{"compound": "La2CuCdAs2O2", "space_group": "P-4m2", "method": "r2SCAN", "ε_1 at 633 nm": 6.4, "optical dielectric constant (imaginary part, 633 nm)": 1.5}
{"compound": "Ir2Pt", "space_group": "Immm", "method": "r2SCAN", "ε_2^inter(0.5 eV)": 185, "ε_2^inter(0.75 eV)": 102, "ε_2^inter(1 eV)": 63, "ε_2^inter(1.25 eV)": 47, "ε_2^inter(1.5 eV)": 40, "ε_2^inter(2 eV)": 33}
{"compound": "La3MgN", "space_group": "No. 47", "method": "r²SCAN+rVV10", "mean net atomic charge of La from Bader analysis [e]": 0.88, "mean net atomic charge of Mg from Bader analysis [e]": -0.83, "mean net atomic charge of N from Bader analysis [e]": -1.82}
{"compound": "Mn2C", "space_group": "No. 194", "method": "vdW-DF-C09", "V/N [A^3/atom]": 8.7}
{"compound": "CdBe2Se3", "space_group": "No. 43", "system": "lithium substituting for cadmium (Li_Cd), growth conditions giving the lowest defect formation energy", "method": "r²SCAN with HSE06 band edges", "remark": "further charges may be stable", "formation energy (E_F = E_g/2) [eV]": -0.55}
{"compound": "ThSiO4", "space_group": "P21/c", "method": "r2SCAN", "V/N [A^3/atom]": 12.4, "expt.": "volume = 12.38 Å³/atom (diffraction)"}
{"compound": "Sr3MgCu3", "space_group": "No. 63", "method": "r2SCAN", "Cu 3d orbital occupancy per atom": 9.9, "barycentre of the filled part of the Cu 3d band referenced to the Fermi energy [eV]": -2.88}
{"compound": "Y2ScIn3Te6", "space_group": "No. 12", "method": "r²SCAN+rVV10", "modulus of rigidity [GPa]": 22.6, "Young's modulus [GPa]": 55.4, "Poisson's ratio ν": 0.23, "mass density [g/cc]": 5.72, "bulk modulus [GPa]": 34.1, "A^U": 1.4}
{"compound": "Rb3K2AtO6", "space_group": "No. 12", "method": "r2SCAN", "E_above_hull [meV atom⁻¹]": 0.0, "mass density [g/cc]": 4.62, "ΔE_f with SOC [eV atom⁻¹]": -1.186}
{"compound": "Zr4GaPN2", "space_group": "P-6m2", "method": "r2SCAN", "ħω_p [eV]": 2.97, "v_F,rms [×10⁵ m/s]": 4.14, "electrical resistivity times electron MFP [×10⁻¹⁶ Ω m²]": 24.8, "lowest free-carrier plasma energy [eV]": 2.45, "largest principal plasma frequency [eV]": 3.20, "resistivity × MFP along the best axis [×10⁻¹⁶ Ω m²]": 21.9}
{"compound": "BaAuSb3", "space_group": "No. 11", "method": "r²SCAN+rVV10", "(ρλ)_max (worst transport axis) [×10⁻¹⁶ Ω m²]": 123}
{"compound": "Tl2SBr3Cl3", "space_group": "No. 42", "method": "optPBE-vdW", "V/N [A^3/atom]": 29.2}
{"compound": "BiSF", "space_group": "No. 62", "system": "2D form, 2 layers thick", "method": "rVV10", "energy of cleavage [J m⁻²]": 0.81}
{"compound": "Tb2CdGe2", "space_group": "No. 127", "method": "r2SCAN", "intensity reflection coefficient at 450 nm [%]": 49, "intensity reflection coefficient at 550 nm [%]": 51, "intensity reflection coefficient at 633 nm [%]": 47, "intensity reflection coefficient at 650 nm [%]": 46}
{"compound": "PbYb2Se4", "space_group": "Pnma", "method": "r²SCAN+rVV10", "closest Yb–Se contact distance [Å]": 2.79, "closest Pb–Se contact distance [Å]": 3.02}
{"compound": "CuGaSeS", "space_group": "No. 9", "method": "HSE06 with spin–orbit coupling", "electrical conductivity per relaxation time σ/τ of the undoped material at 900 K [×10¹⁸ per Ω m s]": 0.00010}